| Formula | Space group | System | expt. | Method | Remark | low-frequency dielectric constant |
|---|---|---|---|---|---|---|
| AlF$_{6}$InSn | Cm | - | - | r2SCAN and r2SCAN+rVV10 | - | 18.0 |
| Ba$_{2}$GeO$_{4}$ | Pnma | - | - | r2SCANh | - | 18.0 |
| CdMg$_{6}$O$_{7}$ | Immm | - | - | PBEsol | - | 14.3 |
| Cu(IO3)2 | P21 | - | - | r2SCAN and HSE06 | - | 7.9 |
| Li$_{2}$NaNb$_{3}$O$_{6}$ | Cm | - | - | r²SCAN | - | 14.4 |
| AlPS2TeSe | P1 | 1 + 1 superlattice | - | PBEsol | - | 10.7 |
| CaCd$_{2}$Cs$_{2}$Se$_{4}$ | C2/m | - | - | r²SCAN | - | 10.5 |
| ordered Mg$_{0.25}$Cd$_{0.5}$Zn$_{0.25}$S | Pm | - | - | r2SCAN+D4 | - | 8.0 |
| ordered NaGaSe$_{0.5}$Te$_{1.5}$ | C2 | - | - | r²SCAN | - | 9.3 |
| Cs$_{4}$Nb$_{7}$O$_{42}$Ti$_{4}$TlZr$_{7}$ | P1 | - | - | r2SCANh | - | 16.2 |
| ordered AuGaSe$_{0.5}$S$_{1.5}$ | Cm | - | - | r2SCAN+D3(BJ) | - | 9.3 |
| Ag$_{2}$S$_{3}$SeSiSr | P1 | - | - | PBEsol | doubtful | 14.3 |
| GaNbO$_{4}$ | F-43m | - | - | N12 | - | 4.4 |
| InScTe$_{3}$ | Cmc2$_{1}$ | - | - | r2SCAN and r2SCAN+rVV10 | - | 15.0 |
| BBiCaO$_{4}$ | C2/m | - | - | PBEsol | - | 23.1 |
| O$_{6}$Ta$_{2}$Zn | R3 | - | O6Ta2Zn (Pbcn): static permittivity = 38 (ceramic, 298 K) | r2SCANh | - | 50.7 |
| β-NiO$_{4}$U | - | - | - | r2SCAN+U and HSE06 | - | 14.9 |
| In$_{4}$O$_{12}$Sn$_{3}$ | P-1 | - | - | r²SCAN | - | 16.8 |
| Ba2SnSe2S2 | P21/m | - | - | r2SCAN and r2SCAN+rVV10 | - | 15.2 |
| AuGaS$_{2}$ | P4$_{2}$/m | - | - | PBEsol | - | 5.8 |
| CuGa$_{2}$LiS$_{3}$Se | P1 | - | - | PBEsol | - | 9.7 |
| LaN$_{3}$Ta | Cm | - | - | r²SCAN | - | 34.6 |
| Cu$_{2}$LaLuO$_{2}$Se$_{2}$ | P4mm | ε$_{biax}$ = +2% in the (100) plane | - | PBEsol | doubtful | 24.0 |
| Sr3Ca3As4P2 | P-62m | - | - | r2SCAN and r2SCAN+rVV10 | - | 11.6 |
| LuScAl2O6 | R3 | - | - | r2SCAN+D3(BJ)-ATM | - | 15.2 |
| chalcopyrite AlCuSe$_{2}$ | I-42d | ε$_{biax}$ = -1% in the (100) plane | unstrained AlCuSe2 (I-42d): static permittivity = 8.28 (in the basal plane, polarised infrared reflectivity) | r²SCAN | - | 8.8 |
| O$_{17}$Pb$_{15}$Ti | Pmm2 | - | - | r2SCAN and r2SCAN+rVV10 | - | 18.2 |
| Sr2HfSnO6 | C2/m | - | - | PBEsol | - | 23.7 |
| F$_{6}$Li$_{2}$Si | P321 | - | - | r²SCAN | - | 6.0 |
| La$_{6}$O$_{18}$ScY$_{5}$ | P2$_{1}$/c | - | - | r²SCAN | - | 36.2 |
| F$_{2}$O$_{2}$W | Pmc2$_{1}$ | - | - | r2SCAN and r2SCAN+rVV10 | has imaginary modes | 5.6 |
| AsBaS$_{3}$ | P2$_{1}$/c | - | - | r2SCAN and r2SCAN+rVV10 | - | 8.8 |